Zr<sub>2</sub>Hf(10-10) slab in P6/mmm, 8.6-Å-thick slab | r2SCAN+SOC | E<sub>surf</sub>: 2.1 J m-2
VPt3 in Pm-3m, +2% uniaxial strain along [111] | HSE06 | volume: 15 Å³ per atom [measured: unstrained VPt3 (Pm-3m): volume 14.59 Å³/atom (diffraction)]
RuLiKF<sub>6</sub> in P312 | r2SCAN | m<sub>e</sub>* (DOS): 30 m_0 | effective density of states in the conduction band at 300 K: 4.2e+21 cm^-3 | ΔE to next CB (same spin): 0.00 eV | energy distance to the bottom of the conduction band of opposite spin: 1.80 eV | m<sub>h</sub>: 49 m_0 | valence band DOS mass: 21 m_0
Sc<sub>2</sub>SbTe in R3m | r2SCAN | unit-cell parameter a: 4.086 Å | c: 21.38 Å | density: 5.465 g/cm³ | mean nearest-neighbor separation: 2.911 Å